Simulation summary

Task: estimate the r2SCAN result for Mn5SiB2 in I4/mcm.
Answer: calculated band gap 0.00 eV
Experimentally, it has a band gap of 0 eV (metallic, no gap).

Q: What does r2SCAN give for CaHf₄Pd₅ in P4/mmm, No. 123?
A: The colour CIELAB (L*) is 76, the colour CIELAB (a*) is 4, the colour CIELAB (b*) is 20 and the colour CIELAB (C*) is 21.

Q: What does r2SCAN give for W2Rh5Pt in Amm2?
A: The elastic constant (C11) is 534 GPa, the elastic constant (C12) is 220 GPa, the elastic constant (C13) is 226 GPa, the elastic constant (C22) is 496 GPa, the elastic constant (C23) is 197 GPa and the elastic constant (C33) is 486 GPa.

Q: What does r2SCAN give for the (001) facet of CuTaS₃ in Pnma, No. 62 (terminated by 2 S over Ta, from the bulk band edges)?
A: The surface electron affinity is 5.15 eV.

Task: estimate the HSE06 result for PuCl₃ in R3̄, No. 148.
Answer: calculated band gap 3.46 eV

Q: What does PBEsol give for LaRhH₆ in R3̄m, No. 166?
A: The elastic constant C13 is 39.93 GPa, the elastic constant C33 is 108.7 GPa, the elastic constant C44 is 44.31 GPa, the Poisson's ratio (Hill average) is 0.227, the longitudinal speed of sound in a polycrystal is 4.821 km/s and the transverse speed of sound in a polycrystal is 2.864 km/s.

Task: estimate the HSE06 result for Ce₄N₂S₃ in C2/m, No. 12.
Answer: calculated least direct gap 1.07 eV

Q: What does r2SCAN give for La₇Ir₃ in P6₃mc, No. 186?
A: The plasma frequency is 1.95 eV, the rms Fermi velocity is 2.10 ×10⁵ m/s, the resistivity times mean free path is 29.1 ×10⁻¹⁶ Ω m², the lowest plasma frequency is 1.73 eV, the highest plasma frequency is 2.33 eV and the resistivity times mean free path along best axis is 21.0 ×10⁻¹⁶ Ω m².

Task: estimate the r2SCAN+SOC result for KTlO in C2/m.
Answer: undoped Seebeck coefficient (best conducting, 900 K) -614 μV/K, undoped Seebeck coefficient (second, 900 K) -360 μV/K and undoped Seebeck coefficient (third, 900 K) -609 μV/K

Task: estimate the LDA result for PtSn₂Nb₂S₁₀ in P3̄m1, No. 164 (P = 2 GPa).
Answer: density of states within about 0.4 eV of the Fermi level 0.272 states/eV per atom

Task: estimate the DD-RSH-CAM result for a Li atom occupying a Sr lattice site in SrY₂S₄ in Pnma, No. 62.
Answer: transition level above valence band (+1/-1) 0.64 eV and transition level below conduction band (+1/-1) 2.63 eV

Task: estimate the r2SCAN+rVV10 result for C₁₄H₁₃IN₂PdS in P1̄, No. 2.
Answer: calculated band gap 1.57 eV

Task: estimate the r2SCAN shifted to the HSE06 gap result for Na2MnUN4 in P2/m.
Answer: calculated onset above band gap 0.37 eV, onset of direct absorption at 10 per μm 2.23 eV, direct absorption at 589 nm 4.4 per μm and efficiency of an ideal solar cell 0.5 μm thick by direct absorption 21.9 %

Q: What does r2SCAN with HSE06 band edges give for a missing Te atom in Be₅Te₃Se₂ in I4̄m2, No. 119 (crystallographic site 4f, (x, y, z) = (0, 0.5, 0.64))?
A: The zero phonon line (electron capture at charge +1) is 1.38 eV, the relaxation energy (electron capture at charge +1) is 0.58 eV, the mean phonon energy (electron capture at charge +1) is 27 meV, the lower bound on the Huang Rhys factor (electron capture at charge +1) is 21.0, the classical barrier to nonradiative capture (electron capture at charge +1) is 0.28 eV and the emission peak if radiative (electron capture at charge +1) is 0.80 eV.

Q: What does r2SCAN give for Ta₃C₂As in P6₃/mmc, No. 194?
A: The plasma frequency is 4.39 eV, the rms Fermi velocity is 4.55 ×10⁵ m/s, the resistivity times mean free path is 12.9 ×10⁻¹⁶ Ω m², the lowest plasma frequency is 3.83 eV, the highest plasma frequency is 5.34 eV and the resistivity times mean free path along best axis is 9.32 ×10⁻¹⁶ Ω m².

Task: estimate the r2SCAN+rVV10 result for SrAs2O6 in P-31m.
Answer: magnetic moment 0.00 μB/atom

Task: estimate the HSE06 result for a neutral Co vacancy in FeCoP4 in P2/m (24-atom cell).
Answer: density of states within about 0.4 eV of the Fermi level 0.087 states/eV per atom, spin polarisation near the Fermi level 19.57 %, net spin moment of the cell 2.908 μB and largest spin moment on one atom 0.958 μB

Task: estimate the r2SCAN+rVV10 with HSE06 band edges result for a missing H atom in Na₂SiO₂(OH)₂·4H₂O in P1̄, No. 2 (2i, frac. coords. 0.28 0.92 0.44, growth conditions minimizing the defect's E_form).
Answer: formation energy with Fermi level in mid gap 0.95 eV

Q: What does r2SCAN+rVV10 give for C₅H₇NO in P2₁/c, No. 14?
A: The nearest neighbours (H–N) is 1.02 Å, the nearest neighbours (C–H) is 1.08 Å, the nearest neighbours (C–O) is 1.25 Å and the nearest neighbours (C–N) is 1.32 Å.

Q: What does PET-OMAD-S (machine-learned potential) give for HfTi₂N₂ in Immm, No. 71?
A: The volume is 12.0 Å³/atom.

Task: estimate the PBEsol result for InScAl₃Sb₅ in Imm2, No. 44 (remark: without LO-TO splitting).
Answer: highest zone-center phonon 320 cm-1

Q: What does r2SCAN give for the Al–Ca antisite pair in Ca₅Al₆O₁₄ in Cmc2₁, No. 36 (charge: 0)?
A: The energy to exchange two nearby atoms is 2.10 eV.

Task: estimate the r2SCAN shifted to the HSE06 gap result for Ca₂NiN₂ in I4/mmm, No. 139.
Answer: refractive index at 589 nm (across c) 2.40 and refractive index at 589 nm (along c) 3.11

Q: What does HSE06 give for C₂₂H₁₄O₃ in P1̄, No. 2?
A: The calculated least direct gap is 3.77 eV and the calculated band gap with spin-orbit coupling is 3.74 eV.